Computed values

Task: estimate the r2SCAN+rVV10 result for Pd<sub>3</sub>Bi<sub>2</sub>S<sub>2</sub> (space group C2/m).
Answer: formation energy -0.39 eV/atom

Q: What does r2SCAN+rVV10 give for Rb<sub>3</sub>AgCu<sub>2</sub>Cl<sub>8</sub> (space group P-3m1)?
A: The formation energy is -1.41 eV/atom.

Q: What does r2SCAN meta-GGA give for a random solid solution of Ti(O<sub>0.969</sub>Se<sub>0.031</sub>)<sub>2</sub> (space group Pbca)?
A: The formation energy is -3.20 eV/atom.

Task: estimate the r2SCAN meta-GGA result for a random solid solution of Ca<sub>2</sub>Ga<sub>1.5</sub>Al<sub>0.5</sub>O<sub>5</sub> (space group Ima2).
Answer: formation energy -2.80 eV/atom

Task: estimate the rev-vdW-DF2 result for GeSn2Se2Te (space group P3m1).
Answer: formation energy -0.37 eV/atom

Task: estimate the r2SCAN meta-GGA result for CaCoNiSi<sub>2</sub> (space group I-4m2).
Answer: formation energy -0.60 eV/atom

Q: What does DFT (PBEsol) give for CsAuCuTe<sub>2</sub> (space group Cmme)?
A: The formation energy is -0.36 eV/atom.

Task: estimate the r2SCAN meta-GGA result for Ti<sub>8</sub>NbBi<sub>2</sub> (space group C2/m).
Answer: formation energy -0.14 eV/atom

Q: What does PET-OMAD-S (machine-learned potential) give for Ta<sub>7</sub>Mo (space group P4/mmm)?
A: The formation energy is -0.04 eV/atom.

Q: What does vdW-DF3-opt2 give for GaSb (gallium antimonide) (space group I-4m2) (remark: doubtful: it includes the strain energy of another functional's geometry)?
A: The formation energy is 0.02 eV/atom.
Experimentally, GaSb (F-43m) has a formation enthalpy of -41.9 kJ/mol, or -0.217 eV per atom.

Q: What does DFT (PBEsol) give for Mg<sub>2</sub>PdH<sub>4</sub> (space group I4/mmm)?
A: The formation energy is -0.26 eV/atom.

Task: estimate the r2SCAN+rVV10 result for RbNa2NpCl6 (space group R3).
Answer: formation energy -2.29 eV/atom

Q: What does HSE06 hybrid DFT give for CaZn2Si (space group R-3m)?
A: The formation energy is -0.10 eV/atom.

Task: estimate the optPBE-vdW result for Ge<sub>5</sub>STe<sub>4</sub> (space group C2/m) (remark: doubtful: it includes the strain energy of another functional's geometry).
Answer: formation energy -0.10 eV/atom

Q: What does WC give for Pb<sub>4</sub>MgSeTe<sub>4</sub> (space group I4/mmm)?
A: The formation energy is -0.50 eV/atom.

Q: What does MACE-MPA-0 (machine-learned potential) give for In2CoSn (space group P63/mmc)?
A: The formation energy is 0.16 eV/atom.

Task: estimate the DFT-LDA result for Ag<sub>2</sub>Cu<sub>3</sub>Al<sub>5</sub> (space group Cm) (remark: doubtful: it includes the strain energy of another functional's geometry).
Answer: formation energy -0.16 eV/atom

Task: estimate the r2SCAN meta-GGA result for Tl2Pt(IO3)6 (space group R-3).
Answer: formation energy -0.42 eV/atom

Task: estimate the r2SCAN meta-GGA result for BaCaCdAg (space group Amm2).
Answer: formation energy -0.27 eV/atom

Q: What does r2SCAN meta-GGA give for Ba3N6Pa2Pu (space group C2/m, no. 12)?
A: The formation energy is -1.43 eV/atom.

Task: estimate the rev-vdW-DF2 result for Ag<sub>3</sub>BiCl<sub>7</sub> (space group Cm).
Answer: formation energy -0.71 eV/atom

Task: estimate the r2SCAN meta-GGA result for BaPtGa<sub>4</sub> (space group Cmcm).
Answer: formation energy -0.54 eV/atom

Task: estimate the r2SCAN+rVV10 result for Rb<sub>3</sub>ScAs<sub>2</sub> (space group Ibam).
Answer: formation energy -0.85 eV/atom

Task: estimate the r2SCAN meta-GGA result for NaCaSbO<sub>4</sub> (space group P2<sub>1</sub>/c).
Answer: formation energy -2.23 eV/atom